First-principles data

crystal	symmetry	case	functional	remark	E$_f$ [eV/atom]	expt.
B20 GaPd	-	-	DFT (r2SCAN)	-	-0.66	formation enthalpy -143 kJ/mol (by high-temperature direct synthesis calorimetry)
CuSi$_2$P$_3$	Cmc2$_1$	non-spin-polarized	DFT (r2SCAN)	-	-0.27	-
AuLaBa$_2$O$_6$	C2/m	-	DFT (r2SCAN)	-	-2.26	-
RhCuTe	P4/nmm	-	r2SCAN+rVV10	-	-0.02	-
C$_4$H$_2$S$_4$	P1	-	HSE06+D3	-	0.24	-
Mn$_3$HgO$_6$	P2/m	-	r2SCAN+U	-	-1.59	-
ordered Cs$_{0.5}$Rb$_{0.5}$Au	R-3m	-	r2SCAN+rVV10	-	-0.18	-
LiBa2Cd2As3	P63/mmc	-	r2SCAN+rVV10	-	-0.95	-
orthorhombic BeSiN$_2$	Pna2$_1$	-	optB86b-vdW	-	-1.37	-
Ni$_2$BaAs$_4$	I4/mmm	-	DFT (r2SCAN)	-	-0.54	-
Rb2NaAlCl6	Fm-3m	-	DFT (PBEsol)	-	-1.86	-
Pt$_2$La$_3$	P4/mbm	-	DFT (PBE)	-	-0.93	-
AuCs$_4$H$_3$	Im-3m	-	r2SCAN+rVV10	-	-0.25	-
Sb2C6AsF9	P1	-	r2SCAN+rVV10	-	-1.61	-
Li4LaBi3	P4/mmm	-	DFT (PBE)	-	-0.57	-
LuKO$_2$	R-3m	-	DFT (r2SCAN)	-	-3.02	-
Ge3(BO3)2	R-3c	-	r2SCAN+rVV10	-	-1.66	-
HgAgSI	P2$_1$2$_1$2$_1$	-	r2SCAN+rVV10	-	-0.26	-
ZrSn3Se7S	Cm	-	DFT (r2SCAN)	doubtful: it includes the strain energy of another functional's geometry	-0.68	-
AlMn$_4$Na$_5$O$_{10}$	C2/m	-	r2SCAN+U+rVV10	-	-2.16	-
NbZrCN	P3m1	-	SevenNet-l3i5 (machine-learned potential)	-	-1.05	-
Y2Co12Ni5	C2/m	-	DFT (r2SCAN)	-	-0.11	-
Mn$_3$LiO$_4$	Immm	-	r2SCAN+U	-	-2.05	-
NbMnSr$_2$O$_6$	C2/m	-	DFT (r2SCAN)	-	-2.97	-
LiSbF$_6$	R-3	-	DFT (r2SCAN)	-	-2.74	-
SiC	R-3m	-	DFT (PBE)	-	0.13	SiC (phase not stated): formation enthalpy -65.3 kJ/mol (298 K, marked uncertain)
GaIn$_2$P$_2$As	I-4m2	-	LAK	doubtful: it includes the strain energy of another functional's geometry	-0.44	-
ScTl$_2$LiCl$_6$	Fm-3m	-	r2SCAN+rVV10	-	-1.95	-
NaMg2Zn2Sb3	R-3m	-	r2SCAN+rVV10	-	-0.37	-
ZrVC2	P4/mmm	-	DFT (PBE)	-	-0.50	-
MgAgAs-type SnNiHf	-	-	PET-OMat-S (machine-learned potential)	-	-0.63	-
Ti2Mn2BeZn	C2/m	-	DFT (r2SCAN)	-	-0.13	-